Measurements on Ca3Ti2O7 (Cmc21) find a band gap of 3.94 eV (single crystal, 300 K, optical absorption). Calculations on Ca3Ti2O7 (#60) with HSE06 yield a calculated least direct gap of 4.22 eV and a calculated band gap with spin-orbit coupling of 4.14 eV. Calculations on Al4C2SeS (#82) with HSE06 yield a calculated least direct gap of 2.28 eV and a calculated band gap with spin-orbit coupling of 2.25 eV. Calculations on cobalt(II) hydroxide (Co(OH)2) (#12) with HSE06 yield a calculated least direct gap of 4.11 eV. Calculations on C8H14ClNO (#4) with r2SCAN+rVV10 yield a calculated least direct gap of 4.30 eV. In the lab, SrC2 (tetragonal, I4/mmm) shows a density of 3.2 g/cm³. With HSE06+D3, we obtain for strontium carbide (SrC2) (#64) a calculated least direct gap of 3.08 eV, a density of 3.36 g/cm³ and an energy above competing phases of 71 meV/atom. With HSE06, we obtain for Cs2GaAlSe4 (C2) a calculated least direct gap of 3.67 eV and a calculated band gap with spin-orbit coupling of 3.64 eV. Calculations on InGaTe3 (P21/c) with HSE06 yield a calculated least direct gap of 1.20 eV, a calculated band gap with spin-orbit coupling of 0.98 eV and a calculated least direct gap with spin-orbit coupling of 0.98 eV. Calculations on Rb6ZnCoO5 (#8) with HSE06 yield a calculated least direct gap of 2.51 eV. With HSE06, we obtain for silver zinc phosphate (AgZnPO4) (#4) a calculated least direct gap of 3.94 eV and a calculated band gap with spin-orbit coupling of 3.83 eV. Experiment gives KSnAsS5 (Pbam) an optical gap of 2.11 eV (at an unstated temperature, by diffuse reflectance, on a powder). Calculations on KSnAsS5 (#55) with HSE06 yield a calculated least direct gap of 2.67 eV, a calculated band gap with spin-orbit coupling of 2.61 eV and a calculated least direct gap with spin-orbit coupling of 2.67 eV. With HSE06, we obtain for C13H15N3O2S (#2) a calculated least direct gap of 5.29 eV and a calculated band gap with spin-orbit coupling of 5.23 eV. With HSE06, we obtain for RbKMnS3 (P-1) a calculated least direct gap of 1.24 eV. With HSE06, we obtain for ScPaMoO6 (P-31c) a calculated least direct gap of 1.32 eV. With HSE06, we obtain for Li3MnO4 (Pmn21) a calculated least direct gap of 3.53 eV. With HSE06, we obtain for CuSiAsS (#160) a calculated least direct gap of 1.22 eV, a density of 4.28 g/cm³ and an energy above competing phases of -29 meV/atom. Calculations on CaMg2As2 (P-3m1) with HSE06 yield a calculated least direct gap of 2.42 eV and a calculated band gap with spin-orbit coupling of 1.85 eV. Calculations on chromium(II) fluoride (CrF2) (#14) with HSE06 yield a calculated least direct gap of 4.03 eV. With HSE06, we obtain for CaIn2F8 (C2/m) a calculated least direct gap of 6.91 eV and a calculated band gap with spin-orbit coupling of 6.90 eV. Calculations on MgZnSe2 (R3m) with GW (G₀W₀@r2SCAN) yield a calculated least direct gap of 3.35 eV, a quasiparticle weight at valence top of 0.78, a quasiparticle weight at conduction bottom of 0.81, a calculated band gap with spin-orbit coupling of 3.24 eV and a calculated least direct gap with spin-orbit coupling of 3.24 eV. Calculations on KCaSbI6 (P312) with HSE06 yield a calculated least direct gap of 3.14 eV, a calculated band gap with spin-orbit coupling of 2.74 eV and a calculated least direct gap with spin-orbit coupling of 2.77 eV. Calculations on C9H12N4S (#2) with r2SCAN+rVV10 yield a calculated least direct gap of 2.34 eV. Calculations on ammonium tetrafluorogallate (NH4GaF4) (#140) with HSE06 yield a calculated least direct gap of 7.85 eV and a calculated band gap with spin-orbit coupling of 7.84 eV. Calculations on Ba4GeN4 (#2) with HSE06 yield a calculated least direct gap of 2.12 eV and a calculated band gap with spin-orbit coupling of 2.11 eV. Calculations on TlCuAsBr6 (#5) with HSE06 yield a calculated least direct gap of 1.60 eV. Calculations on FeIn2SiSe6 (#5) with r2SCAN+rVV10 yield a calculated least direct gap of 0.71 eV. Calculations on Ba5Ta4O15 (#164) with HSE06 yield a calculated least direct gap of 4.67 eV, a density of 7.96 g/cm³ and an energy above competing phases of -22 meV/atom. Experiment gives Sr2Al2SiO7 (P-421m) an optical gap of 5.72 eV (tetragonal, powder, host absorption edge, undoped, diffuse reflectance). With HSE06, we obtain for strontium gehlenite (Sr2Al2SiO7) a calculated least direct gap of 6.16 eV. With HSE06, we obtain for Tl2Fe2Br7 (#8) a calculated least direct gap of 2.48 eV and a calculated band gap with spin-orbit coupling of 2.37 eV. With r²SCAN, we obtain for Pb2Cd(BO3)2 (#12) a calculated least direct gap of 3.17 eV and a calculated band gap with spin-orbit coupling of 2.69 eV. Calculations on bismuth oxyiodate (BiO(IO3)) (#29) (geometry from r2SCAN plus rVV10 nonlocal correlation) with HISS yield a calculated least direct gap of 4.40 eV. With HSE06, we obtain for HoBi2O4Cl (#123) (remark: 4f levels left out) a calculated least direct gap of 2.78 eV, a calculated band gap with spin-orbit coupling of 2.27 eV and a calculated least direct gap with spin-orbit coupling of 2.63 eV. Calculations on Tl4NpS4 (C2/m) with HSE06 yield a calculated least direct gap of 1.99 eV.